First-principles data

compound & symmetry & case & method & remark & magnetization M [Bohr magnetons per atom] & experimental value \\
\hline
NaLi$_{2}$NpBr$_{6}$ & #146 & - & r²SCAN+U & - & 0.40 & - \\
NiCuSb$_{2}$ & #51 & - & DFT-r2SCAN & - & 0.00 & - \\
V3As2Se3 & P21/m & - & r²SCAN+rVV10 & the magnetic order is undecided & 0.37 & - \\
NiAl5Si2P8 & I-4m2 & - & DFT-PBEsol & - & 0.00 & - \\
Ti$_{4}$Pt$_{2}$O & #227 & - & DFT-r2SCAN & - & 0.14 & - \\
Co$_{2}$B & #140 & -1.2% equibiaxial strain in (001) & DFT (LDA) & - & 0.52 & unstrained Co2B (I4/mcm): saturation moment per atom = 0.5222 μB (single crystal, easy-axis spontaneous magnetization from Arrott-Belov plots) \\
TaFe$_{2}$ & #227 & - & DFT-r2SCAN & - & 1.39 & - \\
V$_{2}$AlN & #194 & - & DFT-r2SCAN & - & 0.00 & - \\
NaPt$_{2}$S$_{3}$ & #164 & - & optB86b-vdW & - & 0.00 & - \\
Sn(PO$_{4}$)F & #85 & - & DFT-r2SCAN & - & 0.00 & - \\
Ca$_{5}$Ga$_{2}$Sb$_{6}$ & #55 & - & r²SCAN+rVV10 & - & 0.00 & - \\
Mn$_{2}$Fe$_{4}$Co & #160 & (11$\bar{2}$0) facet, 4.9 Å slab & DFT-r2SCAN & - & 3.10 & - \\
VW$_{2}$Al$_{8}$ & #12 & - & DFT-r2SCAN & - & 0.08 & - \\
CeOs2B2 & Fddd & - & DFT-r2SCAN & - & 0.09 & - \\
Er$_{2}$NiAs$_{2}$ & #194 & - & DFT-r2SCAN & 4f moments left out & 0.00 & - \\
Co$_{3}$RhPd & #63 & - & DFT-r2SCAN & - & 1.41 & - \\